Values from experiment

Task: give the experimental result for MnVCuO4 (Cmcm, 28 atoms per cell, 293 K, diffraction).
Answer: volume of the unit cell 326.7 Å³

Task: give the experimental result for Li3AlP2 (orthorhombic, layered, Cmce, 48 atoms per cell, 300 K, powder XRD).
Answer: volume of the unit cell 788.3 Å³

Q: What volume of the unit cell has been measured for LuOBr (P4/nmm, 6 atoms per cell)?
A: 119.2 Å³.

Task: give the experimental result for CeNiGa (P-62m, 9 atoms per cell).
Answer: volume of the unit cell 166.5 Å³